First-principles data

[DFT (PBEsol)] Mg2AgInSe4 [I-42m, #121], Au-on-Mg substitution, 25% Au substitution: calculated largest energy gap near the Fermi level = 0.404 eV, calculated ε(lowest unoccupied) − ε(highest occupied) = 0.000 eV
[hybrid DFT (HSE06)] Al6C3N2 [R-3m], Bi substituting for Al (next to 3 C), 1 in 18 (remark: doubtful: the k-mesh, or the interpolation on it, may be too coarse): calculated largest energy gap near the Fermi level = 2.166 eV, total magnetic moment per cell = 0.000 μ_B
[DD-r2SCANH] ZrGeO4 [I41/a]: calculated largest energy gap near the Fermi level = 6.674 eV, calculated ε(lowest unoccupied) − ε(highest occupied) = 6.674 eV
[hybrid DFT (HSE06)] Li2SnS3 [C2/c, #15], neutral Sn vacancy defect (site 2 of 2), periodic cell with 24 atoms: calculated largest energy gap near the Fermi level = 1.079 eV, calculated ε(lowest unoccupied) − ε(highest occupied) = 0.000 eV, total magnetic moment per cell = 4 μ_B, largest local magnetic moment (spin contribution) = 0.443 μ_B; vs expt.: undoped Li2SnS3 (monoclinic, C2/c): band gap = 2.38 eV
[GW (G0W0 from r2SCAN)] Ga2S2Te [I41md, #109], Fe-on-Ga substitution, 1 of 16 replaced: calculated largest energy gap near the Fermi level = 2.378 eV, calculated ε(lowest unoccupied) − ε(highest occupied) = 2.378 eV
[hybrid DFT (HSE06)] orthorhombic magnesium silicon nitride [Pna21, #33], Sn-on-Si substitution, 1 of 8 replaced: calculated largest energy gap near the Fermi level = 4.869 eV, calculated ε(lowest unoccupied) − ε(highest occupied) = 4.869 eV; vs expt.: undoped MgSiN2 (wurtzite-type superstructure, orthorhombic, Pna21): band gap = 5.6 eV (powder, X-ray absorption and emission spectroscopy)
[DD-r2SCANH] gold(I) iodide [Cmme, #67]: calculated largest energy gap near the Fermi level = 2.337 eV, calculated ε(lowest unoccupied) − ε(highest occupied) = 2.337 eV
[BEEF-vdW] ordered Sn0.125Ge0.125Si0.75 [Pmm2, #25]: calculated largest energy gap near the Fermi level = 0.419 eV, calculated ε(lowest unoccupied) − ε(highest occupied) = 0.419 eV
[hybrid DFT (HSE06)] In7GaP4As4 [Pmm2]: calculated largest energy gap near the Fermi level = 0.907 eV, calculated ε(lowest unoccupied) − ε(highest occupied) = 0.907 eV
[hybrid DFT (HSE06)] MgScInS4 [Imma, #74], Cr-on-Sc substitution, 1 of 4 replaced: calculated largest energy gap near the Fermi level = 1.701 eV, calculated ε(lowest unoccupied) − ε(highest occupied) = 1.701 eV, total magnetic moment per cell = 3 μ_B, largest local magnetic moment (spin contribution) = 2.981 μ_B
[DSH] HfBr2I2 [P2/c, #13], neutral Hf vacancy defect, periodic cell with 30 atoms: calculated largest energy gap near the Fermi level = 2.636 eV, calculated ε(lowest unoccupied) − ε(highest occupied) = 2.636 eV
[HSE06+D3(BJ)] ordered W0.25Mo0.75S2 [P-6m2, #187], neutral S vacancy defect (site 4 of 4), periodic cell with 48 atoms: calculated largest energy gap near the Fermi level = 0.628 eV, calculated ε(lowest unoccupied) − ε(highest occupied) = 0.628 eV
[DFT (PBEsol)] ordered Mg0.75Cd0.125Zn0.125O [C2/m, #12]: calculated largest energy gap near the Fermi level = 2.712 eV, calculated ε(lowest unoccupied) − ε(highest occupied) = 2.712 eV
[hybrid DFT (HSE06)] Rb2CrF5 [P4/mmm], neutral F vacancy (5-fold site), 32-atom cell: calculated largest energy gap near the Fermi level = 2.587 eV, calculated ε(lowest unoccupied) − ε(highest occupied) = 2.587 eV, total magnetic moment per cell = 1 μ_B, largest local magnetic moment (spin contribution) = 3.142 μ_B
[RS-DDH] BaNi2As2O8 [R-3, #148], P-on-As substitution, 1 of 8 replaced: calculated largest energy gap near the Fermi level = 5.414 eV, calculated ε(lowest unoccupied) − ε(highest occupied) = 5.414 eV, total magnetic moment per cell = 16 μ_B, largest local magnetic moment (spin contribution) = 1.752 μ_B
[DD-r2SCANH] Hg3ZrSe2Br6 [P21/c, #14], Al-on-Hg substitution (site 1 of 2), 16.7% Al substitution: calculated largest energy gap near the Fermi level = 1.874 eV, calculated ε(lowest unoccupied) − ε(highest occupied) = 1.538 eV, total magnetic moment per cell = 1 μ_B, largest local magnetic moment (spin contribution) = 0.715 μ_B
[PBEsol+D3(BJ)] HgZn3S4 [Pm], neutral Zn vacancy (site 1 of 6), 32-atom cell: calculated largest energy gap near the Fermi level = 1.369 eV, calculated ε(lowest unoccupied) − ε(highest occupied) = 0.000 eV
[hybrid DFT (HSE06)] cubic perovskite potassium vanadium trifluoride, Ba-on-K substitution, 1 of 8 replaced (remark: not the ground state; doubtful: the moment doesn't fit the electron count, so bands are partly filled on this k-mesh): calculated largest energy gap near the Fermi level = 2.773 eV, calculated ε(lowest unoccupied) − ε(highest occupied) = 0.000 eV, total magnetic moment per cell = 24.75 μ_B, largest local magnetic moment (spin contribution) = 2.445 μ_B